Tables give the electron affinity of copper as 1.24 eV.

What is the electron affinity of zinc? It is zero or negative, since the atom doesn't bind an extra electron.

Gallium has an electron affinity of 0.30 eV.

Germanium has an electron affinity of 1.23 eV.

Arsenic's electron affinity is 0.80 eV.

Selenium has an electron affinity of 2.02 eV.